DFT results

Q: What does DFT-r2SCAN give for an isolated sheet of Hf<sub>2</sub>Ti<sub>2</sub>VSe<sub>10</sub>?
A: The WF is 5.6 eV.

Q: What does DFT-PBEsol give for orthorhombic LaCoNiAs<sub>2</sub> in #22?
A: The total magnetic moment per atom is 0.1 Bohr magnetons per atom.

Task: estimate the r²SCAN+rVV10 result for BaAcO2Br in I4mm.
Answer: calculated band-gap energy 3.5 eV

Q: What does DFT-r2SCAN give for tetragonal Sr<sub>5</sub>In<sub>2</sub>Bi in #140?
A: The distance between nearest indium atoms is 2.93 Å, the nearest-neighbour Sr–In distance is 3.45 Å and the nearest-neighbour Sr–Bi distance is 3.70 Å.

Q: What does DFT-r2SCAN give for monoclinic Mg<sub>2</sub>FeGe<sub>2</sub> in #12?
A: The (ρλ)_max (worst transport axis) is 43.7 ×10⁻¹⁶ Ω m².

Q: What does r²SCAN with HSE06 band edges give for O vacancy in B-type Sc2O3 in C2/m (site 4i at 0.03 0 0.66) (remark: further charges may be stable)?
A: The ZPL position for hole capture by a center of charge +1 is 3.55 eV, the average phonon energy ⟨ħω⟩ for hole trapping at a defect of charge +1 is 53 meV and the E<sub>em</sub> (radiative h⁺ capture, initial charge +1) is 2.24 eV.

Task: estimate the DFT-r2SCAN result for the (001) surface of Y6P2Se3S in C2/m (ending in half a plane of S over Y).
Answer: average surface stress (f<sub>xx</sub> + f<sub>yy</sub>)/2 (positive in tension) 0.7 N/m

Task: estimate the DFT-r2SCAN result for a matlockite-type gadolinium oxychloride(001) slab (Cl-terminated, with Gd beneath, from the bulk band edges).
Answer: valence band maximum below the vacuum level 7.6 eV

Q: What does DFT-r2SCAN give for AgZn6In in Pmm2?
A: The Re(ε) at 633 nm is -38 and the imaginary part of the relative permittivity at 633 nm is 39.

Task: estimate the r²SCAN + SOC result for valence-band holes in rhombohedral tin(II) telluride in #160 (remark: The undoped crystal's own electrons and holes change the coefficient by 10 μV/K or more up to 10¹⁸ per cm³ at 300 K, up to 10¹⁹ at 600 K and up to 10²⁰ at 900 K, and the second set's often at heavier doping and lower temperature too. Those values hang on the gap, and on giving electrons and holes the same relaxation time. r2SCAN usually makes a gap too narrow. HSE06 gives these bands a gap of 0.23 eV).
Answer: maximum power factor per unit relaxation time (PF/τ) at 300 K 30 ×10¹⁰ W/(m K² s), maximum power factor per unit relaxation time (PF/τ) at 600 K 90 ×10¹⁰ W/(m K² s) and maximum power factor per unit relaxation time (PF/τ) at 900 K 150 ×10¹⁰ W/(m K² s)

Task: estimate the r²SCAN+U+rVV10 result for KCo2PdBr8 in P-1.
Answer: electron effective mass at 4° from the a axis 3.5 m_0, m<sub>e</sub>* at 18° from the (010) plane normal 17 m_0 and conduction-band effective mass at 7° from the normal to the (001) plane 41 m_0

Q: What does HISS give for cubic HfPdAgAl in #216?
A: The lowest ω<sub>opt</sub>(Γ) (< 0 if imaginary) is 100.2 cm⁻¹.

Task: estimate the r²SCAN + SOC result for orthorhombic FePd<sub>3</sub> in #44.
Answer: magnetocrystalline anisotropy constant 0.37 MJ/m³, E<sub>MAE</sub> 0.13 meV per magnetic atom, magnetic anisotropy field H<sub>K</sub> 1.1 T, dimensionless magnetic hardness (κ) 0.80, theoretical limit of the magnetic energy product (BH)_max 147 kJ/m³ and spin magnetization 0.86 T
Measurements on FePd3 (Pm-3m) find a saturation moment per atom of 1.09 μB (experimental moment per formula unit).

Task: estimate the MACE-MPA-0 (machine-learned potential) result for rhombohedral ScNbP<sub>2</sub> in #166 (in the ScZrP<sub>2</sub> lattice) (remark: without LO-TO splitting).
Answer: maximum zone-center phonon frequency (no LO-TO splitting) 318 cm⁻¹

Task: estimate the DFT-r2SCAN result for wurtsalt ZnZrN<sub>2</sub>.
Answer: √⟨u_c²⟩ of Zn at 298 K 0.061 Å, rms displacement of Zn perpendicular to c at 298 K 0.094 Å, √⟨u_c²⟩ of Zr at 298 K 0.074 Å, rms displacement of Zr perpendicular to c at 298 K 0.058 Å, √⟨u_c²⟩ of N at 298 K 0.065 Å and rms displacement of N perpendicular to c at 298 K 0.066 Å

Task: estimate the BEEF-vdW result for ZrHfSnSe6 in P3m1.
Answer: second-order elastic constant C<sub>33</sub> 14.61 GPa, second-order elastic constant C<sub>44</sub> 3.13 GPa and Poisson's ratio (Hill) 0.234

Task: estimate the DFT-r2SCAN result for monoclinic La<sub>2</sub>O<sub>2</sub>(O<sub>2</sub>) in #12 (at T = 600 K).
Answer: lattice thermal conductivity κ<sub>L</sub> in the a direction 4.8 W/m-K, b-direction phonon thermal conductivity k<sub>ph</sub> 4.5 W/m-K and κ<sub>L</sub>,c 3.4 W/m-K

Q: What does EAM (force field) give for rhombohedral NiAg in #166?
A: The second-order elastic constant C<sub>44</sub> is 34.98 GPa, the Poisson's ratio (Hill) is 0.354, the longitudinal wave speed c<sub>L</sub> in a polycrystal is 4.180 km/s, the transverse sound velocity v<sub>t</sub> of the polycrystalline aggregate is 1.989 km/s and the Debye temperature from elastic constants is 273.3 K.

Q: What does DFT-r2SCAN give for orthorhombic Ba<sub>4</sub>Pd<sub>3</sub>Ag in #25?
A: The Ba 5d PDOS at E<sub>F</sub> (states/eV/Ba atom) is 0.50, the Pd 4d PDOS at E<sub>F</sub> (states/eV/Pd atom) is 0.070 and the Ag 4d PDOS at E<sub>F</sub> (states/eV/Ag atom) is 0.018.

Q: What does DFT-r2SCAN give for monoclinic YBi<sub>2</sub>InO<sub>6</sub> in #14 (at T = 600 K)?
A: The lattice thermal conductivity κ<sub>L</sub> in the a direction is 2.0 W/m-K, the b-direction phonon thermal conductivity k<sub>ph</sub> is 1.8 W/m-K and the κ<sub>L</sub>,c is 2.0 W/m-K.

Q: What does r²SCAN+rVV10 give for monoclinic K<sub>2</sub>EuSiSe<sub>5</sub> in #14?
A: The electron mass 2° off the [101] direction is 0.77 m_0, the electron mass 14° off the [10−1] direction is 5.1 m_0 and the electron effective mass along b is 6.4 m_0.

Task: estimate the DFT-r2SCAN result for orthorhombic Ga<sub>10</sub>Si<sub>2</sub>O<sub>19</sub> in #36.
Answer: hole mass parallel to the c-axis 10 m_0 and m<sub>h</sub>* along a 26 m_0

Q: What does DFT-HSE06 give for hexagonal Sc<sub>5</sub>Sb<sub>3</sub>S in #193?
A: The E<sub>f</sub> is -1.3 eV per atom.

Task: estimate the DFT-r2SCAN result for rhombohedral Hf<sub>2</sub>Co<sub>3</sub>Zn in #166.
Answer: calculated band-gap energy 0.0 eV

Q: What does DFT-HSE06 give for CdZn2Se3 in P3m1?
A: The lowest ω<sub>opt</sub>(Γ) (< 0 if imaginary) is 39.33 cm⁻¹.

Task: estimate the r²SCAN+U result for monoclinic Cd<sub>2</sub>NiPaO<sub>6</sub> in #12.
Answer: μ<sub>0M</sub> 0.093 T

Q: What does r²SCAN+rVV10 give for trigonal KAgCeBr<sub>6</sub> in #163?
A: The energy above the convex hull is 32 meV atom⁻¹, the E<sub>coh</sub> is 3.43 eV per atom and the mass per unit volume is 4.08 g/cc.

Task: estimate the DFT-r2SCAN result for trigonal Ra<sub>3</sub>HfSn<sub>2</sub>O<sub>9</sub> in #164.
Answer: electron DOS mass m<sub>de</sub> 0.29 m_0, 300 K effective density of conduction-band states N<sub>C</sub> 3.9e+18 per cm³, energy separation to the next conduction band 2.60 eV, hole mass 2.3 m_0, hole DOS effective mass 9.6 m_0 and effective density of states in the valence band at 300 K 7.5e+20 per cm³

Q: What does HSE03+SOC give for rhombohedral Cr<sub>6</sub>AgSe<sub>8</sub> in #148 (in the Mo<sub>6</sub>AgSe<sub>8</sub> lattice)?
A: The N(E) within ~0.4 eV of E<sub>F</sub> is 0.320 states/eV per atom.

Q: What does r²SCAN+rVV10 give for cubic Fr<sub>2</sub>NaLuCl<sub>6</sub> in #225?
A: The energy above the convex hull is 0.0 meV atom⁻¹, the mass per unit volume is 4.75 g/cc and the formation enthalpy with spin-orbit coupling is -2.500 eV per atom.

Q: What does DFT-r2SCAN give for KNdW2O8 in C2/m (at 600 K)?
A: The force from third-order IFCs as % of that from second-order IFCs at classical thermal displacements is 20, the four-phonon scattering as a percentage of all scattering of heat-carrying phonons is 12 and the 100 × κ<sub>C</sub>/(κ<sub>P</sub> + κ<sub>C</sub>) is 27.

Task: estimate the DFT-r2SCAN result for Sr5As2S2 in Cmcm.
Answer: mass per unit volume 3.81 g/cc, energy relative to competing phases 54 meV atom⁻¹ and E<sub>coh</sub> 4.08 eV per atom